First-principles data

BeTe (space group F-43m) / DFT (PBEsol) / G_VRH: 41.23 GPa / modulus of elasticity (Hill average): 100.9 GPa / c11: 101.2 GPa / c12: 40.55 GPa / c44: 50.65 GPa; vs observed: BeTe (F-43m): C11 89 GPa (film, Raman frequencies of folded acoustic phonons)